Simulation summary

Task: estimate the r2SCAN+U result for 3R-silver nickel oxide in No. 166.
Answer: magnetic moment per atom 0.25 μ_B/atom

Task: estimate the r2SCAN+rVV10 result for NpBrClF in No. 160.
Answer: magnetic moment per atom 1.00 μ_B/atom

Task: estimate the r2SCAN meta-GGA result for Tl-1212 TlBa₂YCu₂O₇.
Answer: magnetic moment per atom 0.00 μ_B/atom

Task: estimate the r2SCAN meta-GGA result for Sc4SiS2 in Cmmm.
Answer: magnetic moment per atom 0.00 μ_B/atom

Task: estimate the r2SCAN meta-GGA result for L10 CoPt in P4/mmm.
Answer: magnetic moment per atom 1.23 μ_B/atom
Experimentally, CoPt (P4/mmm) has a net moment of 1.2 μB/atom.

Q: What does r2SCAN meta-GGA give for GaAlO3 in R3c?
A: The magnetic moment per atom is 0.00 μ_B/atom.

Task: estimate the r2SCAN+rVV10 result for Td-tungsten(IV) telluride.
Answer: magnetic moment per atom 0.00 μ_B/atom

Task: estimate the r2SCAN meta-GGA result for Rb4RuO4 in C2/m (+2.25% shear strain between [100] and [010]).
Answer: magnetic moment per atom 0.22 μ_B/atom